DFT results

## orthorhombic Eu(SeO<sub>3</sub>)Cl (Pnma)
DFT (r2SCAN) results
maximum spin moment within an atomic sphere: 5.95 μB
energy difference E<sub>non</sub>-AM − E<sub>AM</sub> between the most stable non-altermagnetic and altermagnetic orders: -21 meV per magnetic atom

## Y2MnCoGe2C (Cm)
DFT (r2SCAN) results
maximum spin moment within an atomic sphere: 2.47 μB

## orthorhombic Ba<sub>6</sub>MgGa<sub>2</sub> (Immm)
DFT (r2SCAN) results
maximum spin moment within an atomic sphere: 0.11 μB

## Np2Ni2In (P4/mbm)
DFT (r2SCAN) results
maximum spin moment within an atomic sphere: 3.41 μB
energy difference E<sub>non</sub>-AM − E<sub>AM</sub> between the most stable non-altermagnetic and altermagnetic orders: -119 meV per magnetic atom

## monoclinic Rb<sub>2</sub>PtF<sub>8</sub> (C2/m)
DFT (r2SCAN) results
maximum spin moment within an atomic sphere: 0.48 μB

## triclinic C<sub>24</sub>H<sub>24</sub>MnN<sub>6</sub>O<sub>4</sub> (P-1)
r2SCAN+rVV10 results
maximum spin moment within an atomic sphere: 4.20 μB

## rhombohedral MgIn<sub>2</sub>IrO<sub>6</sub> (R3)
DFT (r2SCAN) results
maximum spin moment within an atomic sphere: 0.48 μB

## rhombohedral FrRuF<sub>6</sub> (R-3m)
DFT (r2SCAN) results
maximum spin moment within an atomic sphere: 1.63 μB

## CaTiOsO6 (C2)
DFT (r2SCAN) results
maximum spin moment within an atomic sphere: 0.82 μB

## orthorhombic TlZnMoF<sub>6</sub> (Imma)
r2SCAN+U results
maximum spin moment within an atomic sphere: 1.74 μB
avg. spin splitting (VBM − 1 eV to VBM): 0.017 eV
avg. spin splitting (CBM to CBM + 1 eV): 0.002 eV
energy difference E<sub>non</sub>-AM − E<sub>AM</sub> between the most stable non-altermagnetic and altermagnetic orders: -0.1 meV per magnetic atom

## rhombohedral Sr<sub>3</sub>LaMn<sub>2</sub>Ti<sub>2</sub>O<sub>12</sub> (R-3m)
r2SCAN+U results
maximum spin moment within an atomic sphere: 2.96 μB

## FePt5As (P4/mmm)
DFT (r2SCAN) results
maximum spin moment within an atomic sphere: 3.69 μB

## hexagonal La<sub>3</sub>NpO<sub>6</sub>Cl<sub>3</sub> (P6<sub>3</sub>/m)
r2SCAN+U results
maximum spin moment within an atomic sphere: 1.04 μB

## tetragonal ZrGeMoO<sub>6</sub> (P4<sub>2</sub>nm)
r2SCAN+U results
maximum spin moment within an atomic sphere: 1.12 μB
energy difference E<sub>non</sub>-AM − E<sub>AM</sub> between the most stable non-altermagnetic and altermagnetic orders: -10 meV per magnetic atom

## tetragonal MoCoZn (I4mm)
DFT (r2SCAN) results
maximum spin moment within an atomic sphere: 1.55 μB

## tetragonal La<sub>5</sub>AgSi<sub>2</sub> (I4/mcm)
DFT (r2SCAN) results
maximum spin moment within an atomic sphere: 0.24 μB

## orthorhombic Sr<sub>2</sub>VMoO<sub>6</sub> (Pmmm)
r2SCAN+U results
maximum spin moment within an atomic sphere: 1.33 μB

## monoclinic CsGdMo<sub>2</sub>O<sub>8</sub> (P2/c)
DFT (r2SCAN) results
maximum spin moment within an atomic sphere: 6.87 μB

## triclinic Nb<sub>3</sub>VMn<sub>8</sub> (P1)
DFT (r2SCAN) results
maximum spin moment within an atomic sphere: 3.02 μB

## tetragonal yttrium manganese silicide YMn4Si2 (P4_2/mnm)
DFT (r2SCAN) results
maximum spin moment within an atomic sphere: 3.43 μB
avg. spin splitting (VBM − 1 eV to VBM): 0.063 eV
avg. spin splitting (CBM to CBM + 1 eV): 0.073 eV
max. current spin polarization P<sub>max</sub>: 46 %
energy difference E<sub>non</sub>-AM − E<sub>AM</sub> between the most stable non-altermagnetic and altermagnetic orders: 22 meV per magnetic atom

## orthorhombic CuGaRhO<sub>4</sub> (Imma)
r2SCAN+U results
maximum spin moment within an atomic sphere: 0.58 μB

## orthorhombic MnGeO<sub>3</sub> (Pmma)
r2SCAN+U results
maximum spin moment within an atomic sphere: 4.07 μB
experimental value: MnGeO3 (orthorhombic, Pbca): ordered moment = 4.37 μB (for Mn, 1.1 K, Mn I site)

## KFe2Se3 (Cmcm)
DFT (r2SCAN) results
maximum spin moment within an atomic sphere: 3.19 μB
energy difference E<sub>non</sub>-AM − E<sub>AM</sub> between the most stable non-altermagnetic and altermagnetic orders: -5.5 meV per magnetic atom
experimental value: ordered moment = 2.1 μB (for Fe, 5 K, neutron powder diffraction)

## tetragonal Eu<sub>5</sub>Sn<sub>3</sub>H (I4/mcm)
DFT (r2SCAN) results
maximum spin moment within an atomic sphere: 6.87 μB
energy difference E<sub>non</sub>-AM − E<sub>AM</sub> between the most stable non-altermagnetic and altermagnetic orders: -6.4 meV per magnetic atom

## tetragonal Nb<sub>5</sub>Mo<sub>4</sub>Mn (P4/mmm)
DFT (r2SCAN) results
maximum spin moment within an atomic sphere: 2.75 μB

## hexagonal Ti<sub>6</sub>CoGa<sub>2</sub> (P-62m)
DFT (r2SCAN) results
maximum spin moment within an atomic sphere: 0.65 μB

## triclinic Yb<sub>2</sub>Cu<sub>3</sub>(TeO<sub>3</sub>)<sub>4</sub>Cl<sub>4</sub> (P-1)
r2SCAN+U+rVV10 results
maximum spin moment within an atomic sphere: 0.93 μB

## trigonal Fr<sub>2</sub>LiMnH<sub>6</sub> (P-3m1)
DFT (r2SCAN) results
maximum spin moment within an atomic sphere: 1.59 μB